Calculated properties

* ε-H2Ti (I4/mmm), [001], [110] shear strain component = +2.25%: PBEsol lowest zone-center optical phonon frequency (negative if imaginary) 1134 cm⁻¹, total EPC strength λ 0.248, electron mean free path (EMFP) at 300 K 7.493 nm
* O12SW3 (Pmmm): MACE-MPA-0 (machine-learned potential) lowest zone-center optical phonon frequency (negative if imaginary) -612.8 cm⁻¹
* RbYTe2 (R-3m): LDA lowest zone-center optical phonon frequency (negative if imaginary) 72.10 cm⁻¹, orientationally averaged electronic relative permittivity εr,∞ 7.124, isotropically averaged refractive index n(λ → ∞) 2.669, birefringence Δn (ne − no) -0.453
* NaCl-type AsSc, (001) biaxial strain, ε = -1.2%: r²SCAN lowest zone-center optical phonon frequency (negative if imaginary) 228.0 cm⁻¹, phonon contribution to the basal-plane electrical resistivity at 300 K 15.39 uOhm cm, ρph(300 K) along c 17.04 uOhm cm, total EPC strength λ 0.100, electron mean free path (EMFP) at 300 K 32.30 nm [experiment: unstrained AsSc (Fm-3m): resistivity = 219 μΩ cm (powder, 300 K, four-lead)]